Simulation summary

We ran r2SCAN+rVV10 on orthorhombic BaHgS4Sn (Ama2) and found that its cell volume per atom is 27.9 A^3/atom. Experimentally, BaHgS4Sn (Pnn2) has a volume of 27.66 Å³/atom (diffraction).

We ran r2SCAN+rVV10 and r2SCAN on AlPS4 (P222) and found that its Fröhlich electron-phonon coupling parameter for holes is 1.19, its binding energy E_pol of a hole polaron is 68 meV, its hole polaron effective mass is 2.1 mₑ and its mean energy of the longitudinal polar phonons is 57 meV.

We ran r²SCAN on CaHClF2 (P21/m) and found that its electron density-of-states effective mass is 1.2 mₑ, its effective density of states for electrons at T = 300 K is 3.4e+19 cm^-3, its ΔE to next CB is 0.04 eV, its hole eff. mass is 1.8 mₑ, its DOS effective mass m*_DOS (holes) is 8.8 mₑ and its hole effective density of states (Nv) at 300 K is 6.5e+20 cm^-3.

When Mg_Si–Mg_Si in alpha-quartz silicon dioxide (P3221) is calculated with HSE (remark: Mg_Si–Mg_Si(-3) may not be converged; Mg_Si–Mg_Si can rearrange into a lower defect), the E_bind ((Mg_Si-Mg_Si)^{3-} from Mg_Si^{2-} + Mg_Si^{-}, positive if bound) is -0.58 eV.